Computed values

With r2SCAN meta-GGA, we obtain for Ga₅Rh₄Mn (P4/mmm, no. 123) a shear modulus of 66.7 GPa, an elastic modulus of 177 GPa, a Poisson's ratio σ of 0.33, a density ρ of 9.92 g/cc, a K of 169 GPa and a universal anisotropy index (5G_V/GR + KV/KR − 6) of 0.65.
Experiment gives Bi2Se3 (R-3m) a Young's modulus of 58.6 GPa (film, polycrystalline, (00l)-textured, nanoindentation). Experiment gives Bi2Se3 (paraguanajuatite, R-3m) a density of 7.68 g/cm³ (single crystal). Experiment gives Bi2Se3 (rhombohedral tetradymite, R-3m) a bulk modulus of 53 GPa (300 K, high-pressure powder XRD). Calculations on Bi₂Se₃ (P2₁/m, no. 11) with r²SCAN+rVV10 yield a shear modulus of 16.4 GPa, an elastic modulus of 40.9 GPa, a Poisson's ratio σ of 0.25, a density ρ of 7.12 g/cc, a K of 24.4 GPa and a universal anisotropy index (5G_V/GR + KV/KR − 6) of 1.2.